tetragonal SrZnAsH (No. 129) by r²SCAN → cell volume per atom 19 Å^3/atom
monoclinic CsKIn2F6 (No. 8) by r2SCAN+rVV10 → cell volume per atom 19 Å^3/atom
Zn15RuO16 (P1) by r²SCAN → cell volume per atom 12 Å^3/atom
Cu3AsSe3S (R3m), at 4 GPa by r²SCAN → cell volume per atom 20 Å^3/atom
trigonal Zr8C3As2N3 (No. 164) by r²SCAN → cell volume per atom 14 Å^3/atom
In2Al2P3As (P-4m2) by r²SCAN → cell volume per atom 24 Å^3/atom
orthorhombic strontium pyroantimonate (No. 63) by r²SCAN → cell volume per atom 14 Å^3/atom
orthorhombic Nb6Cd3Ag (No. 38) by HSE → cell volume per atom 19 Å^3/atom
cubic Cs2Ni2W3O12 (No. 198) by r²SCAN → cell volume per atom 16 Å^3/atom
tetragonal SrCaTi2O6 (No. 123), superlattice with a 1 + 1 repeat by rigid-ion Morse (force field) → cell volume per atom 12 Å^3/atom
orthorhombic LaCuAg3Si2 (No. 38), (001) in-plane biaxial strain of +3% by r²SCAN → cell volume per atom 19 Å^3/atom
Ti6HfAl (P-6m2) by HSE → cell volume per atom 18 Å^3/atom
tetragonal Ni8B3C (No. 89), (110) in-plane biaxial strain of +1.2% by r²SCAN → cell volume per atom 9 Å^3/atom
monoclinic CeCuNpS4 (No. 11) by r²SCAN → cell volume per atom 21 Å^3/atom
trigonal InGaP2 (No. 156) by GFN1-xTB (tight binding) → cell volume per atom 24 Å^3/atom
ZrTiSi (P-62m) by GGA-PBEsol → cell volume per atom 17 Å^3/atom
tetragonal NiPd4In5 (No. 123) by r²SCAN → cell volume per atom 17 Å^3/atom
TaAu (Cmme) by GGA-PBEsol → cell volume per atom 17 Å^3/atom
orthorhombic SbNS2Cl6 (No. 71), P = 8 GPa by rev-vdW-DF2 → cell volume per atom 20 Å^3/atom; vs experimental value: SbNS2Cl6 (Immm) at ambient pressure: volume = 26.22 Å³/atom (diffraction)
orthorhombic HfIrAg (No. 63) by HISS → cell volume per atom 18 Å^3/atom
monoclinic Nb2AsP (No. 7) by vdW-DF3-opt1 → cell volume per atom 17 Å^3/atom
monoclinic K2WBr4F2 (No. 12) by r2SCAN+U+rVV10 → cell volume per atom 26 Å^3/atom
CGe3Si6 (Imm2) by GGA-PBEsol → cell volume per atom 19 Å^3/atom
hexagonal chromium(III) nitride (No. 186) by GGA-PBEsol → cell volume per atom 8 Å^3/atom; vs experimental value: CrN (Fm-3m): volume = 8.92 Å³/atom (diffraction)